{"compound": "NiMo2O6", "space_group": "P4_2/mnm, no. 136", "system": "double counting: following, kelvin: 600", "method": "PBEsol+DMFT at 600 K, paramagnetic", "paramagnetic DFT+DMFT gap [eV]": 0.0, "largest screened local moment along one axis from paramagnetic DMFT [μB]": 1.8, "maximum root-mean-square z component of the instantaneous local moment in DMFT [μB]": 1.88}
{"compound": "La2Mn2O5", "space_group": "Ima2, no. 46", "system": "double counting: following, kelvin: 600", "method": "PBEsol+DMFT at 600 K, paramagnetic", "paramagnetic DFT+DMFT gap [eV]": 1.9, "largest screened local moment along one axis from paramagnetic DMFT [μB]": 4.8, "maximum root-mean-square z component of the instantaneous local moment in DMFT [μB]": 4.80}
{"compound": "LiNi2O4", "space_group": "Imma", "system": "double counting: following, kelvin: 600", "method": "PBEsol+DMFT at 600 K, paramagnetic", "paramagnetic DFT+DMFT gap [eV]": 0.0, "largest screened local moment along one axis from paramagnetic DMFT [μB]": 0.9, "maximum root-mean-square z component of the instantaneous local moment in DMFT [μB]": 1.35}
{"compound": "YCrO4", "space_group": "I41/amd", "system": "double counting: following, kelvin: 600", "method": "PBEsol+DMFT at 600 K, paramagnetic", "paramagnetic DFT+DMFT gap [eV]": 0.0, "largest screened local moment along one axis from paramagnetic DMFT [μB]": 0.9, "maximum root-mean-square z component of the instantaneous local moment in DMFT [μB]": 1.79}
{"compound": "CsCoCl3", "space_group": "P63/mmc", "system": "double counting: following, kelvin: 600", "method": "PBEsol+DMFT at 600 K, paramagnetic", "paramagnetic DFT+DMFT gap [eV]": 3.9, "largest screened local moment along one axis from paramagnetic DMFT [μB]": 2.9, "maximum root-mean-square z component of the instantaneous local moment in DMFT [μB]": 2.89}
{"compound": "Ca2Fe3O7", "space_group": "P-1, no. 2", "system": "double counting: following, kelvin: 600", "method": "PBEsol+DMFT at 600 K, paramagnetic", "paramagnetic DFT+DMFT gap [eV]": 1.0, "largest screened local moment along one axis from paramagnetic DMFT [μB]": 4.7, "maximum root-mean-square z component of the instantaneous local moment in DMFT [μB]": 4.72}
{"compound": "monoclinic bismuth manganite", "space_group": "C2/c, no. 15", "system": "double counting: following, kelvin: 600", "method": "PBEsol+DMFT at 600 K, paramagnetic", "paramagnetic DFT+DMFT gap [eV]": 1.2, "largest screened local moment along one axis from paramagnetic DMFT [μB]": 3.9, "maximum root-mean-square z component of the instantaneous local moment in DMFT [μB]": 3.99, "observed": "BiMnO3 (monoclinic distorted perovskite, C2/c): band gap 0.9 eV (powder, soft X-ray emission and absorption)"}
{"compound": "CaMn2P2", "space_group": "P-3m1, no. 164", "system": "double counting: following, kelvin: 600", "method": "PBEsol+DMFT at 600 K, paramagnetic", "paramagnetic DFT+DMFT gap [eV]": 0.9, "largest screened local moment along one axis from paramagnetic DMFT [μB]": 4.5, "maximum root-mean-square z component of the instantaneous local moment in DMFT [μB]": 4.55}
{"compound": "Ca2MnSbO6", "space_group": "P-1, no. 2", "system": "double counting: following, kelvin: 600", "method": "PBEsol+DMFT at 600 K, paramagnetic", "paramagnetic DFT+DMFT gap [eV]": 1.7, "largest screened local moment along one axis from paramagnetic DMFT [μB]": 3.9, "maximum root-mean-square z component of the instantaneous local moment in DMFT [μB]": 3.98}
{"compound": "perovskite neodymium manganite", "system": "double counting: following, kelvin: 600", "method": "PBEsol+DMFT at 600 K, paramagnetic", "remark": "4f levels left out; 4f moments left out", "paramagnetic DFT+DMFT gap [eV]": 1.1, "largest screened local moment along one axis from paramagnetic DMFT [μB]": 3.9, "maximum root-mean-square z component of the instantaneous local moment in DMFT [μB]": 3.97}
{"compound": "Sr3MgCoO6", "space_group": "R-3c, no. 167", "system": "double counting: following, kelvin: 600", "method": "PBEsol+DMFT at 600 K, paramagnetic", "paramagnetic DFT+DMFT gap [eV]": 0.6, "largest screened local moment along one axis from paramagnetic DMFT [μB]": 1.0, "maximum root-mean-square z component of the instantaneous local moment in DMFT [μB]": 1.57}
{"compound": "Na2CoTcO4", "space_group": "P2/m, no. 10", "system": "double counting: following, kelvin: 600", "method": "PBEsol+DMFT at 600 K, paramagnetic", "paramagnetic DFT+DMFT gap [eV]": 1.4, "largest screened local moment along one axis from paramagnetic DMFT [μB]": 2.9, "maximum root-mean-square z component of the instantaneous local moment in DMFT [μB]": 2.90}